Fe2O6Ti in #149 (element: Fe) was studied in PBEsol+U+V (U and V by linear response), where its largest moment of an atom by PBEsol+U+V equals 3.95 μB.
Rb in Im-3m (at 4 GPa) was studied in GGA-PBEsol, where its lattice constant a equals 4.658 Å, its density equals 2.808 g/cm³, its mean distance to the nearest neighbour equals 4.034 Å, its shortest distance from Rb to its first shell of neighbours equals 4.034 Å, its longest distance from Rb to its first shell of neighbours equals 4.034 Å and its change in volume equals -41.50 %. In experiments on Rb (bc cubic, Im-3m) at ambient pressure, the density is 1.53 g/cm³ (293 K). In experiments on Rb (bcc, Im-3m) at ambient pressure, a = 5.585 Å (0 K).
Within GGA-PBEsol, Cs2GeH6 in #225 is found to have an energy of formation of -0.11 eV per atom.
RaCa(CO3)F2 in P63/mmc was studied in GGA-PBEsol, where its density equals 5.46 g/cm³.
Within GGA-PBEsol, ordered Si0.5Ge0.25Sn0.25 in #25 is found to have a longest distance from Ge to its first shell of neighbours of 2.594 Å.
AlCoO8V2 in #8 was studied in r²SCAN, where its volume equals 10.6 Å³ per atom.
Within optB88-vdW, PbF2 in Fm-3m is found to have a Poisson's ratio (Hill average) of 0.346, a longitudinal speed of sound in a polycrystal of 3.844 km/s, a transverse speed of sound in a polycrystal of 1.864 km/s and an elastic Debye temperature of 238.4 K. In experiments on it, the Poisson's ratio is 0.333 (fluorite, 300 K, Hill average of single-crystal elastic constants, ultrasonic pulse), the longitudinal speed of sound is 3.407 km/s (fluorite, 298 K, Hill average of single-crystal elastic constants, resonance), the transverse speed of sound is 1.7 km/s (fluorite, 298 K, Hill average of single-crystal elastic constants, resonance) and the Debye temperature is 218 K (β).
Within r²SCAN, Li5Pt3Sb3 in #160 is found to have a share of sunlight that a flat surface absorbs of 34 %, a plasmonic quality −ε1/ε2 at 633 nm of 0.95, a reflectance at 633 nm of 64 %, a transmittance of daylight through a film 10 nm thick of 49 %, a contrast of the reflectance between polarisations at 633 nm of 20 points and a ratio of the second-greatest to the greatest of the three principal plasma energies of 1.
Within r²SCAN, TiNbMn2Ga in I4mm is found to have a volume of 14.5 Å³ per atom.
NaCl-type HLi was studied in PET-OMAD-S (machine-learned potential), where its volume equals 7.8 Å³ per atom. Measurements on it find a volume of 8.16 Å³/atom (diffraction).
Within r²SCAN, C in R-3m (+2.4% biaxial strain in the (0001) plane, other dimensions held) is found to have a calculated band gap of 0.00 eV. Experiment gives unstrained C (diamond, Fd-3m) a band gap of 5.3 eV (298 K).
Within r²SCAN, CdIr2O6 in #162 is found to have a volume of 12.3 Å³ per atom.
Within PET-OMAD, Reuss's bound at 300 K (on a structure that the potential relaxed and DFT didn't), NbSiAs in P4/nmm is found to have a Reuss bulk modulus at 300 K by a learned potential of 139 GPa.
CoGaLa2O6 in #148 (spin polarisation off) was studied in r2SCAN+U, where its energy of formation equals -2.80 eV per atom.
Within GGA-PBEsol, HfIr3 in #221 ((001)-plane biaxial strain: +1.2%) (remark: without LO-TO splitting) is found to have a top optical phonon of 175 cm⁻¹.
C18CuLu10Mn12 in #217 was studied in r²SCAN, where its net moment equals 0.00 μB per atom.
rhombohedral YOF in R-3m was studied in GGA-PBEsol, where its elastic constant C33 equals 208.5 GPa, its elastic constant C44 equals 81.54 GPa, its Poisson's ratio (Hill average) equals 0.296, its longitudinal speed of sound in a polycrystal equals 6.643 km/s, its transverse speed of sound in a polycrystal equals 3.573 km/s and its elastic Debye temperature equals 506.6 K.
hexagonal CuS was studied in r2SCAN+rVV10, where its least plasma energy over polarisations equals 1.46 eV, its share of sunlight that a flat surface absorbs equals 59 %, its plasmonic quality −ε1/ε2 at 633 nm equals 0.00 and its reflectance at 633 nm equals 12 %.
CoMo2Ni in #47 was studied in PET-OMat-S (machine-learned potential), where its energy of formation equals 0.01 eV per atom.
A sheet of ordered TiNCl0.75Br0.25 in #42 (2L) was studied in PET-OMat-S+D3(BJ) (machine-learned potential), where its cleavage energy equals 0.28 J/m².
MgZrO3 in R3c (temperature: 300) was studied in Boltzmann equation in PET-OMAD (on a structure that the potential relaxed and DFT didn't), where its free path beyond which half of the heat is carried at 300 K by the Boltzmann equation in a learned potential equals 41.1 nm.
Cd3SSe3Te2Zn3 in #8 was studied in r²SCAN (remark: doubtful: it includes the strain energy of another functional's geometry), where its energy of formation equals -0.72 eV per atom.
CaPb in Cmcm was studied in r²SCAN, where its shear modulus equals 18 GPa and its Young's modulus equals 46 GPa.
L12 Pd3Sn in Pm-3m was studied in GGA-PBEsol, where its lowest optical phonon at the zone centre (negative if imaginary) equals 114.3 cm⁻¹.